Calculated properties

Task: estimate the DFT (r2SCAN) result for InAgFr$_2$F$_6$ (space group Fm$\bar{3}$m).
Answer: mean atomic volume 19.1 Å³ per atom

As measured, CuPrO2 (R-3m) has a volume of 17.34 Å³/atom (diffraction).
Q: What does DFT (r2SCAN) give for delafossite CuPrO$_2$?
A: The mean atomic volume is 17.7 Å³ per atom.

Task: estimate the DFT (r2SCAN) result for Ca3Pd4As4 (space group Immm).
Answer: mean atomic volume 20.1 Å³ per atom

Task: estimate the DFT (LDA) result for AgNi$_3$N (space group Pm$\bar{3}$m) ((001) biaxial strain, ε = +1.5%).
Answer: mean atomic volume 10.6 Å³ per atom

Task: estimate the r2SCAN+U result for FeCu$_2$F$_6$ (space group P2$_1$/c).
Answer: mean atomic volume 12.3 Å³ per atom

Task: estimate the DFT (r2SCAN) result for Ti4SnBiN2 (space group P-6m2).
Answer: mean atomic volume 15.0 Å³ per atom

Task: estimate the DFT (r2SCAN) result for full-Heusler AlFe$_2$Nb ((110) biaxial strain, ε = +2%).
Answer: mean atomic volume 13.0 Å³ per atom

Task: estimate the r2SCAN+rVV10 result for NpPb$_2$Cs$_3$Se$_6$ (space group C2/m).
Answer: mean atomic volume 33.9 Å³ per atom

Q: What does GFN1-xTB (tight binding) give for Pt$_3$SnS$_4$Se$_4$ (space group P3m1)?
A: The mean atomic volume is 17.5 Å³ per atom.

Task: estimate the DFT-PBEsol result for Al$_3$P$_2$As (space group C2/m).
Answer: mean atomic volume 21.9 Å³ per atom

Q: What does DFT (r2SCAN) give for V4InC2As (space group P-6m2)?
A: The mean atomic volume is 12.5 Å³ per atom.

Task: estimate the r2SCAN+rVV10 result for Ru$_3$S$_5$F$_2$ (space group Cmcm).
Answer: mean atomic volume 15.6 Å³ per atom

Q: What does PET-OMat-S (machine-learned potential) give for Sr2Zn4Ga3Sn (space group P-4m2) (+2.4% biaxial strain in the (110) plane)?
A: The mean atomic volume is 22.6 Å³ per atom.

Task: estimate the MS0 result for SnSc$_2$ (space group P6$_3$/mmc).
Answer: mean atomic volume 22.7 Å³ per atom

Task: estimate the PET-MAD-S 1.6 (machine-learned potential) result for PtAg$_2$ (space group P$\bar{3}$m1).
Answer: mean atomic volume 16.5 Å³ per atom

Q: What does r2SCAN+rVV10 give for barium uranate (space group Pbcm)?
A: The mean atomic volume is 16.0 Å³ per atom.